r²SCAN run on α-strontium phosphate (R-3m, no. 166) finished: band gap pressure coefficient = 73.4 meV/GPa, calculated derivative of the band gap with respect to ln V = -7.06 eV, incompressibility K = 96.2 GPa; vs observed: bulk modulus = 89.5 GPa (powder, room-temperature synchrotron XRD in multianvil press to 20 GPa)
r²SCAN+rVV10 run on monoclinic C5H5AgO4 (C2/c, no. 15) finished: band gap pressure coefficient = -1.8 meV/GPa, calculated derivative of the band gap with respect to ln V = 0.02 eV, calculated direct-gap volume deformation potential a_V = 1.53 eV, incompressibility K = 12.7 GPa
r²SCAN run on trigonal Ba3MgRuIrO9 (P-3m1, no. 164) finished: band gap pressure coefficient = -5.3 meV/GPa, calculated derivative of the band gap with respect to ln V = 0.61 eV, calculated direct-gap volume deformation potential a_V = 0.61 eV, logarithmic derivative of the magnetic moment with respect to volume = 0.40, incompressibility K = 116 GPa
r²SCAN run on Nd3MnGaS7 (P63) (remark: 4f levels left out; 4f moments left out) finished: band gap pressure coefficient = -3.8 meV/GPa, calculated derivative of the band gap with respect to ln V = 0.23 eV, calculated direct-gap volume deformation potential a_V = 0.31 eV, logarithmic derivative of the magnetic moment with respect to volume = 0.16, incompressibility K = 60.6 GPa
r²SCAN+U run on trigonal SrMnTeO6 (P312, no. 149) finished: band gap pressure coefficient = 29.0 meV/GPa, calculated derivative of the band gap with respect to ln V = -2.92 eV, calculated direct-gap volume deformation potential a_V = -3.11 eV, logarithmic derivative of the magnetic moment with respect to volume = 0.28, incompressibility K = 101 GPa
r²SCAN run on cubic magnesium oxide (Fm-3m, no. 225) finished: band gap pressure coefficient = 61.1 meV/GPa, calculated derivative of the band gap with respect to ln V = -10.2 eV, calculated direct-gap volume deformation potential a_V = -10.2 eV, incompressibility K = 167 GPa; vs observed: bulk modulus = 160 GPa (periclase, isothermal)
r²SCAN+U run on Y2V2O7 (P-1) finished: band gap pressure coefficient = -28.0 meV/GPa, calculated derivative of the band gap with respect to ln V = 3.12 eV, calculated direct-gap volume deformation potential a_V = 2.92 eV, logarithmic derivative of the magnetic moment with respect to volume = -0.38, incompressibility K = 111 GPa
r²SCAN run on monoclinic CsGdMo2O8 (P2/c, no. 13) finished: band gap pressure coefficient = -15.1 meV/GPa, calculated derivative of the band gap with respect to ln V = 0.52 eV, calculated direct-gap volume deformation potential a_V = 0.73 eV, logarithmic derivative of the magnetic moment with respect to volume = 0.01, incompressibility K = 34.7 GPa
r²SCAN+rVV10 run on monoclinic sodium yttrium chloride finished: band gap pressure coefficient = -12.9 meV/GPa, calculated derivative of the band gap with respect to ln V = 0.31 eV, calculated direct-gap volume deformation potential a_V = 0.61 eV, incompressibility K = 24.4 GPa
r²SCAN run on YAG (YAG) (Ia-3d, no. 230) finished: band gap pressure coefficient = 5.0 meV/GPa, calculated derivative of the band gap with respect to ln V = -0.94 eV, calculated direct-gap volume deformation potential a_V = -0.94 eV, incompressibility K = 187 GPa; vs observed: bulk modulus = 180 GPa
r²SCAN+rVV10 run on monoclinic C2H8Li2N8O8 (C2/c, no. 15) finished: band gap pressure coefficient = -52.5 meV/GPa, calculated derivative of the band gap with respect to ln V = 1.64 eV, calculated direct-gap volume deformation potential a_V = 1.44 eV, incompressibility K = 31.2 GPa
r²SCAN+rVV10 run on rhombohedral Cu3TaTe3Se (R3m, no. 160) finished: band gap pressure coefficient = -38.2 meV/GPa, calculated derivative of the band gap with respect to ln V = 1.49 eV, calculated direct-gap volume deformation potential a_V = 1.74 eV, incompressibility K = 38.8 GPa
r²SCAN run on hexagonal Sr3(BO3)P (P63/mmc, no. 194) finished: band gap pressure coefficient = 40.3 meV/GPa, calculated derivative of the band gap with respect to ln V = -2.34 eV, calculated direct-gap volume deformation potential a_V = 0.87 eV, incompressibility K = 58.2 GPa
r²SCAN run on AuCrSe4 (P2/m) finished: band gap pressure coefficient = -58.1 meV/GPa, calculated derivative of the band gap with respect to ln V = 2.36 eV, calculated direct-gap volume deformation potential a_V = 0.63 eV, logarithmic derivative of the magnetic moment with respect to volume = 0.31, incompressibility K = 40.6 GPa
r²SCAN+rVV10 run on triclinic C22H18CoN2O10 (P-1, no. 2) finished: band gap pressure coefficient = -124 meV/GPa, calculated derivative of the band gap with respect to ln V = 2.49 eV, calculated direct-gap volume deformation potential a_V = 2.77 eV, logarithmic derivative of the magnetic moment with respect to volume = 0.04, incompressibility K = 20.1 GPa
r²SCAN run on cubic ordered Ga0.75Al0.25P (P-43m, no. 215) finished: band gap pressure coefficient = -16.3 meV/GPa, calculated derivative of the band gap with respect to ln V = 1.44 eV, calculated direct-gap volume deformation potential a_V = 1.86 eV, incompressibility K = 88.3 GPa
r²SCAN+rVV10 run on orthorhombic Ca4BiNTe (Cmcm, no. 63) finished: band gap pressure coefficient = -45.5 meV/GPa, calculated derivative of the band gap with respect to ln V = 2.27 eV, calculated direct-gap volume deformation potential a_V = 1.75 eV, incompressibility K = 49.8 GPa
r²SCAN run on trigonal CaMg5As4 (P-3m1, no. 164) finished: band gap pressure coefficient = -13.0 meV/GPa, calculated derivative of the band gap with respect to ln V = 0.73 eV, calculated direct-gap volume deformation potential a_V = -4.58 eV, incompressibility K = 56.4 GPa
r²SCAN run on monoclinic Sr2ScTaO6 (C2/m, no. 12) finished: band gap pressure coefficient = 16.5 meV/GPa, calculated derivative of the band gap with respect to ln V = -2.71 eV, calculated direct-gap volume deformation potential a_V = -3.12 eV, incompressibility K = 165 GPa
r²SCAN run on tetragonal CsSbClF3 (I-42m, no. 121) finished: band gap pressure coefficient = -48.7 meV/GPa, calculated derivative of the band gap with respect to ln V = 0.76 eV, calculated direct-gap volume deformation potential a_V = 0.33 eV, incompressibility K = 15.6 GPa
r²SCAN run on CaAcAl3O7 (P21) finished: band gap pressure coefficient = 23.4 meV/GPa, calculated derivative of the band gap with respect to ln V = -2.70 eV, calculated direct-gap volume deformation potential a_V = -2.39 eV, incompressibility K = 116 GPa
r²SCAN+rVV10 run on rhombohedral Ba2AgAs (R-3m, no. 166) finished: band gap pressure coefficient = -52.0 meV/GPa, calculated derivative of the band gap with respect to ln V = 1.19 eV, calculated direct-gap volume deformation potential a_V = 0.65 eV, incompressibility K = 22.9 GPa
r²SCAN run on triclinic Cu2ZnSnSeS3 (P1, no. 1) finished: band gap pressure coefficient = 37.9 meV/GPa, calculated derivative of the band gap with respect to ln V = -2.78 eV, calculated direct-gap volume deformation potential a_V = -2.78 eV, incompressibility K = 73.5 GPa
r²SCAN run on orthorhombic perovskite bismuth indate (Pna21, no. 33) finished: band gap pressure coefficient = -5.6 meV/GPa, calculated derivative of the band gap with respect to ln V = 0.54 eV, incompressibility K = 98.2 GPa